DFT results

## Nb<sub>2</sub>BaO<sub>6</sub> [C2/m]
MGGAC results
calculated band gap: 4.10 eV
experiment: Nb2BaO6 (C2221): band gap 3.84 eV (powder, diffuse reflectance)